According to optB88-vdW, Fe₃As (space group Pm3̄n, #223) has a Hill-averaged Poisson ratio of 0.320, a vL (polycrystal) of 5.454 km s⁻¹, a transverse acoustic velocity vT in polycrystalline form of 2.807 km s⁻¹ and a Debye temperature ΘD from the average sound velocity of 405.9 K. According to HSE06, Nb₆CoRh (space group Pm3̄, #200) has a Hill-averaged Poisson ratio of 0.306, a vL (polycrystal) of 6.200 km s⁻¹, a transverse acoustic velocity vT in polycrystalline form of 3.278 km s⁻¹ and a Debye temperature ΘD from the average sound velocity of 429.5 K. When BaSnO3 (Pm-3m) is measured, the transverse speed of sound is 3.81 km/s (at 95% of the theoretical density, at room temperature, by ultrasonic pulse-echo, on a sintered polycrystal). When BaSnO3 (cubic, Pm-3m) at ambient pressure is measured, the Poisson's ratio is 0.22 (ceramic), the longitudinal speed of sound is 6373 m/s, or 6.373 km/s (ceramic, ultrasonic pulse-echo) and the Debye temperature is 497 K (single crystal, calorimetric). According to PBEsol, BaSnO3 (space group Pm-3m) (at 12 GPa) has a Hill-averaged Poisson ratio of 0.264, a vL (polycrystal) of 6.854 km s⁻¹, a transverse acoustic velocity vT in polycrystalline form of 3.880 km s⁻¹ and a Debye temperature ΘD from the average sound velocity of 544.7 K. At the r2SCAN level, Ni₄CuIn (space group F4̄3m, #216) shows a Hill-averaged Poisson ratio of 0.352, a vL (polycrystal) of 5.227 km s⁻¹, a transverse acoustic velocity vT in polycrystalline form of 2.497 km s⁻¹ and a Debye temperature ΘD from the average sound velocity of 362.0 K. At the PBEsol level, AlTiZnGa (space group Pmmm, #47) shows a Hill-averaged Poisson ratio of 0.216, a vL (polycrystal) of 6.187 km s⁻¹, a transverse acoustic velocity vT in polycrystalline form of 3.722 km s⁻¹ and a Debye temperature ΘD from the average sound velocity of 500.5 K. At the r2SCAN level, CoPt (space group P4/nmm, #129) shows a Hill-averaged Poisson ratio of 0.330, a vL (polycrystal) of 4.756 km s⁻¹, a transverse acoustic velocity vT in polycrystalline form of 2.395 km s⁻¹ and a Debye temperature ΘD from the average sound velocity of 338.3 K. According to PBEsol, VMoP2 (space group Imm2) has a Hill-averaged Poisson ratio of 0.252, a vL (polycrystal) of 7.780 km s⁻¹, a transverse acoustic velocity vT in polycrystalline form of 4.481 km s⁻¹ and a Debye temperature ΘD from the average sound velocity of 621.9 K. At the PBEsol level, Au3Cu (space group Pm-3m) shows a Hill-averaged Poisson ratio of 0.404, a vL (polycrystal) of 3.575 km s⁻¹, a transverse acoustic velocity vT in polycrystalline form of 1.437 km s⁻¹ and a Debye temperature ΘD from the average sound velocity of 193.5 K.